First-principles data

formula  space group  observed  theory  result
C6H2N14O4  P21/c  -  r2SCAN+rVV10  effective mass m_n* for electrons 2° away from the a axis 4.3 mₑ; b-axis electron effective mass 13 mₑ; effective electron mass at 2° to the ab-plane normal 21 mₑ
gamma′-Ni3Al  -  shear modulus 77 GPa (γ', polycrystalline average), Young's modulus 203.1 GPa (cubic L12, ceramic, 300 K), Poisson's ratio 0.305 (polycrystal, 298 K), C11 224 GPa (single crystal), C12 147.9 GPa (single crystal, 300 K)  BLYP  isotropic shear modulus 71.4 GPa; effective isotropic Young modulus Y 186 GPa; Poisson's ratio of a randomly oriented polycrystal 0.305; C11 217 GPa; C12 131 GPa; C13 131 GPa
Ba2CoPdN  P4/mmm  -  SG4  calculated energy band gap 0.00 eV
CaAgF3  Cmmm  -  r²SCAN  m*_DOS (electrons) 0.67 mₑ; effective density of states for electrons at T = 300 K 1.4e+19 cm⁻³; energy separation between the two lowest conduction bands 1.97 eV; effective mass of holes 7.7 mₑ; density-of-states mass m_d* for holes 7.1 mₑ; effective DOS N_v (T = 300 K) 4.8e+20 cm⁻³
Ba2PdCuSb2  P-6m2  -  r2SCAN+rVV10  C11 105 GPa; C12 56.4 GPa; C13 27.4 GPa; C33 78.2 GPa; C44 28.6 GPa
SrLaPt2  P2_1/m  -  r²SCAN  C44 34.0 GPa; C55 24.9 GPa; C66 34.0 GPa; C15 2.8 GPa; C25 -0.2 GPa; C35 -2.7 GPa
La2Pd5Si2  P4/mmm  -  r²SCAN  average Bader volume of La 19.5 Å³; average Bader volume of Pd 19.3 Å³; average Bader volume of Si 15.5 Å³
Eu2ZnVO2Se2  P3m1  -  HSE06  calculated smallest valence-to-conduction band separation at the same k-point 1.12 eV